DFT results

Formula; Space group; Theory; Heat capacity at constant pressure at 300 K by a learned potential [J/(mol K)]; measured
calcium fluoride (CaF2); P6̄2m; PET-OMAD, quasi-harmonic to first order, at constant pressure (on a structure that the potential relaxed and DFT didn't); 71.4; CaF2 (Fm-3m): heat capacity = 68.7 J/(mol K)
Zr₃Ti₂Sn₄; P6₃/mcm; a learned potential, quasi-harmonic to first order, at constant pressure, on a structure that the potential relaxed and DFT didn't; 216.0; -
MgTi3ON3; P4/mmm; PET-OMAD, quasi-harmonic to first order, at constant pressure (on a structure that the potential relaxed and DFT didn't); 148.8; -
W2ReSi2; P4/mbm; PET-OMat, quasi-harmonic to first order, at constant pressure (on a structure that the potential relaxed and DFT didn't); 111.0; -
Ca₄ScRh₆P₆; Im3̄m; a learned potential, quasi-harmonic to first order, at constant pressure, on a structure that the potential relaxed and DFT didn't; 389; -
β-boron oxide (B2O3); Cmc2₁; PET-OMAD, quasi-harmonic to first order, at constant pressure (on a structure that the potential relaxed and DFT didn't); 60.5; B2O3 (phase not stated): heat capacity = 15.04 cal/(mol K) (298 K, crystalline)
Sc2Nb3Sn3B; P63/mcm; a learned potential, quasi-harmonic to first order, at constant pressure, on a structure that the potential relaxed and DFT didn't; 207.0; -
Cu5Te2Br; P212121; a learned potential, quasi-harmonic to first order, at constant pressure, on a structure that the potential relaxed and DFT didn't; 198.4; -
NiCoMn2O6; R3; PET-OMat, quasi-harmonic to first order, at constant pressure (on a structure that the potential relaxed and DFT didn't); 191; -
LiY₂Pd₂; P4/mbm; a learned potential, quasi-harmonic to first order, at constant pressure, on a structure that the potential relaxed and DFT didn't; 120.5; -
antifluorite magnesium silicide (Mg2Si); -; PET-OMAD, quasi-harmonic to first order, at constant pressure (on a structure that the potential relaxed and DFT didn't); 69.0; heat capacity = 67.84 J/(mol K) (C1, 298 K)
Cu2In3Pb; Pmma; a learned potential, quasi-harmonic to first order, at constant pressure, on a structure that the potential relaxed and DFT didn't; 151.2; -
Li₅Pd₆P₆; Im3̄m; a learned potential, quasi-harmonic to first order, at constant pressure, on a structure that the potential relaxed and DFT didn't; 389; -
Zr₅CdBi₃; P6₃/mcm; a learned potential, quasi-harmonic to first order, at constant pressure, on a structure that the potential relaxed and DFT didn't; 219.6; -
Li4UO5; I4/m; PET-OMat, quasi-harmonic to first order, at constant pressure (on a structure that the potential relaxed and DFT didn't); 209; -
Li₃ScTe₃; R3̄; a learned potential, quasi-harmonic to first order, at constant pressure, on a structure that the potential relaxed and DFT didn't; 163.8; -
sodium tetrafluoroborate (NaBF4); P6₂22; a learned potential, quasi-harmonic to first order, at constant pressure, on a structure that the potential relaxed and DFT didn't; 111.0; NaBF4 (Cmcm): heat capacity = 120.3 J/(mol K) (298.15 K, evaluated compilation)
La₃PdBr₃; I4₁32; a learned potential, quasi-harmonic to first order, at constant pressure, on a structure that the potential relaxed and DFT didn't; 172.9; -
Pr₂MgCu₂Ag₄; C2/m; a learned potential, quasi-harmonic to first order, at constant pressure, on a structure that the potential relaxed and DFT didn't; 224.1; -
SrNi12B6; R-3m; a learned potential, quasi-harmonic to first order, at constant pressure, on a structure that the potential relaxed and DFT didn't; 395; -
Yb2InSn2; P4bm; a learned potential, quasi-harmonic to first order, at constant pressure, on a structure that the potential relaxed and DFT didn't; 125.5; -
TiVB₄; P6/mmm; PET-OMAD, quasi-harmonic to first order, at constant pressure (on a structure that the potential relaxed and DFT didn't); 91.8; -
Na₄MnZr₂Cl₁₂; Cmmm; a learned potential, quasi-harmonic to first order, at constant pressure, on a structure that the potential relaxed and DFT didn't; 456; -
NaLiHg₂Bi₂; P4̄m2; PET-OMAD, quasi-harmonic to first order, at constant pressure, on a structure that the potential relaxed and DFT didn't; 152.4; -